Calculated properties

[r2SCAN] Y4In2O [I4/mmm]: stiffness coefficient c11 = 145 GPa, stiffness coefficient c12 = 45.5 GPa, stiffness coefficient c13 = 36.3 GPa, stiffness coefficient c33 = 120 GPa, stiffness coefficient c44 = 34.0 GPa, stiffness coefficient c66 = 62.2 GPa
[HSE06] GaBr2 [Pnna], (100) surface, ending in Ga over half a plane of Br and 2 Br, from the bulk band edges: conduction band minimum below the vacuum level = 2.8 eV
[r²SCAN with HSE06's edges] Er2MgGa2 [P4/mbm] (remark: 4f levels left out): Schottky barrier height for electrons φBn at the GaN(101̄0) contact, calculated with r2SCAN and HSE06 band-edge positions = 1.40 eV, hole Schottky barrier at the interface with GaN(101̄0) from r2SCAN using HSE06 band edges = 1.80 eV
[r2SCAN] cubic GaTi₃N [#221]: Vzz(Ti) = -9.61 ×10²¹ V/m², EFG asymmetry parameter η at the Ti site = 0.00, absolute value of the nuclear quadrupole coupling constant of titanium = 57.4 MHz, highest Ti NQR frequency = 12.3 MHz, Vzz(Ga) = 0.00 ×10²¹ V/m², Vzz(N) = 0.00 ×10²¹ V/m²
[r2SCAN] tetragonal Pt₃LaP [#107]: ρ_calc = 13.69 g/cc, E_compound − E_competing phases = 33 meV per atom, cohesive energy = 5.97 eV atom⁻¹, electronic DOS g(EF) = 0.46 per eV per atom
[HSE06] monoclinic Pt₆IrFe [#12], Al_{Fe}, substituted fraction x = 1/4: near-Fermi-level density of states (DOS, window half-width ≈ 0.4 eV) = 0.469 states/eV per atom, spin polarization near EF = 0.86 %, cell spin magnetic moment = 15.96 Bohr magnetons, maximum site-projected spin moment = 3.828 Bohr magnetons
[r2SCAN] O-In-Ga-Zn glass (14.3 at.% In, 14.3 at.% Ga and 14.3 at.% Zn, balance O), In_{Ga}, mean over sites, Fermi level at the valence band's top, against tetragonal In and α-Ga (remark: the same calculation in HSE06 failed its lab check; a learned potential made the glass; only 1 of 6 sites gave a value): defect formation enthalpy in charge state -2 = 6.76 eV
[r2SCAN] LaZrAl4 [F-43m]: interband contribution to ε2 at 0.5 eV = 64, interband contribution to ε2 at 0.75 eV = 39, interband contribution to ε2 at 1 eV = 32, interband contribution to ε2 at 1.25 eV = 34, interband contribution to ε2 at 1.5 eV = 40, interband contribution to ε2 at 2 eV = 33
[r2SCAN] rhombohedral Zn₃HgPb₃S₇ [#160]: mean atomic volume = 26 A^3/atom
[TASK] rhombohedral PtMnCl₆ [#148]: maximum site-projected spin moment = 4.521 Bohr magnetons
[r2SCAN] monoclinic Ga₂Ag₂SeS₃ [#5]: stiffness coefficient c46 = -5.9 GPa
[r²SCAN+rVV10] polar orthorhombic hafnia-structured HfO₂ (110)/Au (111) interface (remark: this method failed a lab check: a work of adhesion's change between two substrates): work of separation (WoS) = 1.04 J/m^2, work of adhesion (lesser of the work of separation and twice the metal surface energy) = 1.04 J/m^2, contact angle θ = 98.5 degrees
[r²SCAN with spin–orbit coupling] pyrite-type ruthenium disulfide [#205]: r2SCAN band gap with spin-orbit coupling = 0.86 eV; vs expt.: band gap 1.3 eV (single crystal, optical)
[r2SCAN] cubic Au₃Sr₂Ba₂ [#199]: avg. Bader charge (Ba) = 1.15 e, avg. Bader charge (Sr) = 1.32 e, avg. Bader charge (Au) = -1.64 e
[r²SCAN+rVV10] BaAlBi2 [P4/nmm]: reflection dip wavelength λ_dip = 640 nm, dip reflectivity R_dip = 35 %
[r2SCAN] cubic Hf₆ScN₈ [#225], Oᵢ⁰, 30 atoms per supercell, pure elements as reference: energy of formation = 0.9 eV
[r2SCAN] Au3SbO4 [P-43n]: mean atomic volume = 15 A^3/atom
[r2SCAN] cubic AlRhFeZr [#216]: shortest Fe–Al bond length = 2.68 Å, shortest Zr–Rh bond length = 2.68 Å
[r²SCAN+rVV10] monoclinic C₁₂H₁₆N₃O₂ [#15]: valence band edge splitting ΔEv between spin channels = 1.37 eV, opposite-spin conduction band edge above the CBM = 0.51 eV
[r2SCAN] hexagonal CaSiB [#187]: Drude plasma energy ħΩ_p = 4.73 eV, rms band velocity at the Fermi level = 6.64 ×10⁵ m/s, bulk resistivity × electron mean free path = 15.1 ×10⁻¹⁶ Ω m², lowest free-carrier plasma energy = 4.16 eV, maximum plasma energy ħω_p = 4.99 eV, best-axis ρλ = 13.6 ×10⁻¹⁶ Ω m²
[LDA] Li2CaSiSe4 [I-4]: E_f = -1.1 eV atom⁻¹
[r²SCAN+SOC] LaBiTe [Pnma], (100) surface, 4.0 Å film: computed band-gap energy = 0.0 eV
[r2SCAN] Y6O5F8 [P21/c]: CBM effective mass = 2.40 mₑ
[r²SCAN+rVV10] rhombohedral PtHo₇I₁₂ [#148]: Pugh's ratio B/G = 1.54, speed of longitudinal sound waves = 2.66 km/s, S-wave velocity VS = 1.57 km/s, average acoustic velocity = 1.74 km/s, Debye temperature = 157 K, κph,min = 0.30 W/m·K
[r²SCAN+rVV10 with HSE06 band edges] SrNbO₃ (010)/BaO (100) Schottky contact (remark: this method failed a lab check: a barrier's change between two metals on one substrate): n-type SBH = -0.02 eV, p-type SBH = 3.24 eV
[HSE06] orthorhombic PuBiY₂O₈ [#65]: computed band-gap energy = 1.0 eV
[r²SCAN+rVV10] Ag3CuIn4Te8 [P-4]: magnetic moment per atom = 0.0 Bohr magnetons per atom
[r²SCAN+rVV10] monoclinic C₈H₅NO [#14]: absolute value of the nuclear quadrupole coupling constant of nitrogen = 3.83 MHz, highest N NQR frequency = 2.92 MHz
[PBEsol] monoclinic AuAg₃CsRbAs₂ [#8]: min. optical phonon freq. at Γ (imag. as negative) = 32.52 cm-1
[r2SCAN] triclinic Sn₅O₁₀P₂ [#2]: shortest P–O bond length = 1.53 Å, shortest Sn–O bond length = 2.08 Å
[r2SCAN] orthorhombic Mn₂MgS₄ [#74]: energy separation to the next valence band of the same spin = 0.02 eV
[r²SCAN with HSE06 band edges] monoclinic HgCu₂SiTe₂S₂ [#5], Hᵢ, at the allowed chemical potentials that minimize its formation energy: defect formation energy with EF halfway between the VBM and CBM = 1.57 eV